DFT results

According to r2SCAN, MgSnBr6 (R-3, no. 148) has a static dielectric constant ε0 of 11.

According to r2SCAN+SOC, electrons in Ga2AlAsTe3 (Cm) (remark: The undoped crystal's own electrons and holes change the coefficient by 10 μV/K or more up to 10¹⁸ per cm³ at 600 K and up to 10¹⁹ at 900 K, and the second set's often at heavier doping and lower temperature too. Those values hang on the gap, and on giving electrons and holes the same relaxation time. r2SCAN usually makes a gap too narrow. HSE06 gives these bands a gap of 0.75 eV) has a peak thermoelectric power factor per relaxation time at 300 K of 9.9 ×10¹⁰ W/(m K² s), a peak thermoelectric power factor per relaxation time at 600 K of 30 ×10¹⁰ W/(m K² s) and a peak thermoelectric power factor per relaxation time at 900 K of 54 ×10¹⁰ W/(m K² s).

At the r2SCAN level, CaLaCu2Ga2 (P-3m1, no. 164) shows a mean atomic volume of 22 Å³/atom.

According to r2SCAN, AuP (Imma, no. 74) has a DOS effective mass md* of the conduction band of 0.38 m₀, a conduction-band effective DOS at 300 K of 6e+18 cm⁻³, an energy separation between the two lowest conduction bands of 1.94 eV, a hole effective mass of 0.36 m₀, a density of states effective mass of holes of 1.0 m₀ and a Nv at 300 K of 2.5e+19 cm⁻³.

According to r2SCAN, ScAuIn2 (P4/mmm) has a Fermi-level DOS projected onto Sc 3d orbitals (per eV per Sc atom) of 0.88, a Fermi-level DOS projected onto Au 5d orbitals (per eV per Au atom) of 0.12, a Fermi-level DOS projected onto In 5s orbitals (per eV per In atom) of 0.044 and a Fermi-level DOS projected onto In 5p orbitals (per eV per In atom) of 0.26.

At the r2SCAN+U+rVV10 level, NH4Ti(C2O4)2·2H2O (P6_422, no. 181) shows a stiffness matrix element C11 of 70.3 GPa, a stiffness matrix element C12 of 40.6 GPa, a stiffness matrix element C13 of 42.0 GPa, a stiffness matrix element C33 of 54.0 GPa and a stiffness matrix element C44 of 13.7 GPa.

At the r2SCAN+SOC level, electrons in Sr4SnS5 (I4) shows a thermoelectric power (TEP) at 900 K with doping of 1e+18 per cubic centimetre of -679 μV/K, a thermoelectric power (TEP) at 900 K with doping of 1e+19 per cubic centimetre of -482 μV/K, a thermoelectric power (TEP) at 900 K with doping of 1e+20 per cubic centimetre of -290 μV/K and a thermoelectric power (TEP) at 900 K with doping of 1e+21 per cubic centimetre of -128 μV/K.

At the r2SCAN level, Ti3Cu4Zn2 (Cccm) shows a total magnetic moment per atom of 0.0 Bohr magnetons per atom.

At the r2SCAN+rVV10 level, cubic gadolinium antimonide (100) on a monoclinic aluminum niobate (001) substrate shows a shortest nearest-neighbor distance across the interface of 2.41 angstrom and a potential step due to the interface dipole of 0.45 eV.

According to r2SCAN+rVV10, BiInS (C2/m) has a nearest-neighbour bond length d(In–S) of 2.57 angstrom and a nearest-neighbour bond length d(Bi–In) of 2.85 angstrom.

According to r2SCAN+rVV10, the (11-2) surface of Cs4P2Se9 (C2/c) (remark: may be polar) has a surface formation energy of 0.3 J m⁻².

According to SevenNet-l3i5 (machine-learned potential), osmium diantimonide (Pnnm, no. 58) has a mean atomic volume of 22 Å³/atom. When OsSb2 (Pnnm) is measured, the volume is 21.26 Å³/atom (diffraction).